{"compound": "La4O4TeS", "space_group": "Cmmm", "system": "biaxially strained by +1.6% in the (100) plane, cell otherwise fixed", "method": "GGA-PBEsol", "energy relative to the unstrained structure [meV/atom]": 5.491, "average in-plane stress (σxx + σyy)/2 (tensile > 0) [GPa]": 2.592}
{"compound": "ZrNb2Te6", "space_group": "C2/m", "method": "r2SCAN+rVV10", "elastic stiffness constant C44 [GPa]": 30.0, "elastic stiffness constant C55 [GPa]": 20.2, "elastic stiffness constant C66 [GPa]": 29.2, "elastic stiffness constant C15 [GPa]": 1.7, "elastic stiffness constant C25 [GPa]": 4.5, "elastic stiffness constant C35 [GPa]": 17.1}
{"compound": "Ag3NbSe2S2", "space_group": "Cmm2", "system": "Pm-for-Ag substitution (Pm(Ag)), Wyckoff position 4c at (0.25, 0.25, 0.5)", "method": "r2SCAN+rVV10 with HSE06 band edges", "remark": "further charges may be stable", "zero-phonon line for hole capture in charge state 0 [eV]": 1.27, "E_rel (h⁺ capture at q = 0) [eV]": 0.45, "mean phonon energy Eph for capture of a hole by the 0 charge state [meV]": 12, "classical hole capture barrier from the configuration coordinate diagram (initial charge 0) [eV]": 0.37, "free-to-bound emission peak (radiative hole capture, initial q = 0) [eV]": 0.81, "free-to-bound emission linewidth at 300 K (hole capture in charge state 0) [eV]": 0.36}
{"compound": "Al3AsSe6", "space_group": "P31m", "method": "r2SCAN+rVV10", "net magnetic moment μ [μB per atom]": 0.00}
{"compound": "Rb2Sr2(CO3)3", "space_group": "I2_13", "method": "r²SCAN", "lattice vibrational free energy at 50 K [meV/atom]": 89, "lattice vibrational free energy at 100 K [meV/atom]": 86, "lattice vibrational free energy at 200 K [meV/atom]": 72, "lattice vibrational free energy at 298 K [meV/atom]": 50, "lattice vibrational free energy at 600 K [meV/atom]": -48, "lattice vibrational free energy at 1000 K [meV/atom]": -228}
{"compound": "B3P2N", "space_group": "P3m1", "method": "PET-OMat-S (machine-learned potential)", "lowest optical phonon frequency at Γ (imaginary shown as negative) [cm⁻¹]": 133.7}
{"compound": "MgCu6Ga6", "space_group": "Immm", "method": "r²SCAN", "electric field gradient Vzz at Mg [×10²¹ V/m²]": 0.26, "(Vxx − Vyy)/Vzz at the Mg site": 0.75, "Mg quadrupolar coupling constant CQ (absolute value) [MHz]": 1.24, "maximum magnesium nuclear quadrupole resonance (NQR) frequency [MHz]": 0.343}
{"compound": "non-crystalline 58.6Ta2O5–13.8Al2O3–27.6ZrO2 (mol%)", "method": "r2SCAN+rVV10", "remark": "a learned potential made the glass; this method failed its lab check; its conductivities tend to be low", "thermal conductivity at 600 K from Allen-Feldman theory [W/(m K)]": 0.904}
{"compound": "GdFe2GeP", "space_group": "I4mm", "method": "r²SCAN", "net magnetic moment μ [μB per atom]": 0.00}
{"compound": "ZnIn2S4", "space_group": "P-42m", "method": "v2-sregTM", "directionally averaged hole effective mass (harmonic mean) [m₀]": 0.472}
{"compound": "Ba2Si", "space_group": "Pnma", "system": "Li interstitial defect (Li(i)), at the allowed chemical potentials that minimize its formation energy", "method": "r2SCAN with HSE06 band edges", "defect formation energy ΔHD,q (q = +1, EF = EV) [eV]": 0.27, "defect formation energy ΔHD,q (q = 0, EF = EV) [eV]": 0.58}
{"compound": "FeAs", "space_group": "P6_3/mmc", "method": "PET-OMat-S (machine-learned potential)", "remark": "not the ground state", "E_form [eV/atom]": -0.14, "measured": "FeAs (westerveldite, Pnma): formation enthalpy = -43.51 kJ/mol (298.15 K)"}
{"compound": "BaBiAlS4", "space_group": "P2_1/m", "method": "r2SCAN+rVV10", "average QTAIM charge of Ba [e]": 1.53, "average QTAIM charge of Bi [e]": 1.42, "average QTAIM charge of Al [e]": 2.35, "average QTAIM charge of S [e]": -1.33}
{"compound": "CuZnSeS", "space_group": "R3m", "method": "r²SCAN", "reflectance at 450 nm [%]": 9, "reflectance at 550 nm [%]": 4, "reflectance at 633 nm [%]": 11, "reflectance at 650 nm [%]": 20}
{"compound": "15R-ZnS", "space_group": "R3m", "system": "ε_biax = +1.6% in the (0001) plane", "method": "HSE", "computed energy band gap [eV]": 3.33, "measured": "unstrained ZnS (β, F-43m): band gap = 3.6 eV (0 K)"}
{"compound": "Ba2GeP2", "space_group": "P2_1/c", "method": "r2SCAN+rVV10", "electron effective mass at 3° from the c axis [m₀]": 0.35, "me*[010] [m₀]": 0.55, "effective electron mass at 3° to the a* axis [m₀]": 1.8}
{"compound": "TaWC", "space_group": "P3m1", "method": "r²SCAN", "modulus of elasticity in shear [GPa]": 173, "E-modulus [GPa]": 434, "ν": 0.26, "volumetric mass density [g/cm^3]": 15.9, "K [GPa]": 300, "universal anisotropy factor AU": 0.23}
{"compound": "Ti8O13", "space_group": "R-3", "method": "r2SCAN+U", "average QTAIM charge of Ti [e]": 2.13, "average QTAIM charge of O [e]": -1.31}
{"compound": "Sr2Ca2NF5", "space_group": "Immm", "method": "a hybrid's calculation of manganese's light (HSE06 ΔSCF on r2SCAN+U's structure, scaled to measurement)", "Mn²⁺ emission energy [eV]": 1.544}
{"compound": "Hf0.7Sm0.3O1.85/4H-SiC", "method": "dielectric-dependent PBE0", "remark": "a learned potential made the glass; 4f levels left out", "computed insulator band gap [eV]": 6.035}
{"compound": "BePdSe2", "space_group": "P4_2/mmc", "system": "temperature: 300", "method": "r²SCAN", "c-axis lattice thermal conductivity at 300 K from the Boltzmann transport equation with r2SCAN [W/(m K)]": 17.52}
{"compound": "non-crystalline As30Se70", "method": "r2SCAN+rVV10", "remark": "a learned potential made the glass; its conductivities tend to be high", "Cahill-Pohl minimum thermal conductivity at 300 K [W/(m K)]": 0.25, "high-temperature limit of the Cahill-Pohl minimum thermal conductivity [W/(m K)]": 0.25, "longitudinal speed of sound [km s⁻¹]": 2.11, "transverse sound speed cT [km s⁻¹]": 1.12}
{"compound": "Y2O2(SO4)", "space_group": "C2/c", "system": "(310) surface plane, O termination above 4 O, from the bulk band edges", "method": "HSE", "surface ionization potential (IP) [eV]": 8.10}
{"compound": "BaAgB9O15", "space_group": "R3c", "method": "r2SCAN + SOC", "VB spin splitting [meV]": 0.00, "CB spin splitting [meV]": 0.00}